compound & space group & expt. & method & result \\
\hline
C₂H₈CaN₈O₆ & C2/c & - & r2SCAN+rVV10 & hull distance 331 meV per atom; cohesive energy 4.30 eV/atom; crystallographic density Dx 2.02 g/cm^3 \\
Cd2ZnGaSi2As5S & P1 & - & HSEsol & formation energy from the elements -0.3 eV/atom \\
CsK₂TcBr₈ & P2/m & - & r2SCAN+rVV10 & principal EFG component Vzz at the Cs site 4.04 ×10²¹ V/m²; asymmetry parameter of the electric field gradient at Cs 0.01; magnitude of the Cs quadrupole coupling constant 0.335 MHz; highest Cs NQR frequency 0.072 MHz; principal EFG component Vzz at the K site -1.33 ×10²¹ V/m²; asymmetry parameter of the electric field gradient at K 0.01 \\
wurtzite BeO & P6₃mc & C11 470 GPa (bromellite), C12 126.5 GPa (single crystal, 300 K), C13 88.48 GPa (hexagonal, single crystal, 298 K), C33 491.6 GPa (single crystal, 300 K), C44 147.7 GPa (wurtzite, 298 K, ultrasonic) & r2SCAN meta-GGA & 11 component of the elastic stiffness tensor in Voigt notation 463 GPa; 12 component of the elastic stiffness tensor in Voigt notation 126 GPa; 13 component of the elastic stiffness tensor in Voigt notation 87.6 GPa; 33 component of the elastic stiffness tensor in Voigt notation 502 GPa; 44 component of the elastic stiffness tensor in Voigt notation 149 GPa \\